LuOI [P4/nmm] by PBE => enthalpy of formation -2.62 eV atom⁻¹
SrAlSi [P-6m2] by PBE => density of states within about 0.2 eV of the Fermi energy 0.421 states/eV per atom, Fermi-surface average of vF 5.739 10⁵ m/s
NaLi3N [P-3m1] by r2SCAN+rVV10 => enthalpy of formation -0.26 eV atom⁻¹
Ni2HgIn [Fm-3m] by a learned potential, quasi-harmonic to first order, on a structure that the potential relaxed and DFT didn't => linear thermal expansion coefficient αc at 300 K calculated with a machine learning interatomic potential 16.6 ppm/K
Ti3W3Al2 [R32] by PBE => volume 16.1 A^3/atom
USc2Hf2Pt5 [Cmcm] by r²SCAN => computed bandgap energy 0.00 eV
MgBe [Pmma] by PBE => density of states within about 0.4 eV of the Fermi energy 0.243 states/eV per atom
WRe [Pm-3m] by PBEsol => compression modulus 358 GPa
Tl2IBr [I41/amd] by HSE06 => computed minimum direct band gap 2.72 eV
BaAgPdRuO5 [Pmmm] by r²SCAN => max. atomic moment 1.35 μ_B, volume magnetization μ0M 0.00 T, magnitude of the spin polarisation P at the Fermi energy 0.0 %, energy by which FM order is favored over the best competing order -26.8 meV per magnetic atom
BaFe2Te4 [I4/m] by r2SCAN+rVV10 => max. atomic moment 3.21 μ_B, volume magnetization μ0M 0.00 T
B2 RuAl [Pm-3m], -1.6% uniaxial strain along [110] by PBEsol => resistivity ρ at 300 K 6.6 uOhm cm [experimental value: unstrained RuAl (Pm-3m): resistivity = 14.3 μΩ cm (polycrystal, 300 K, van der Pauw)]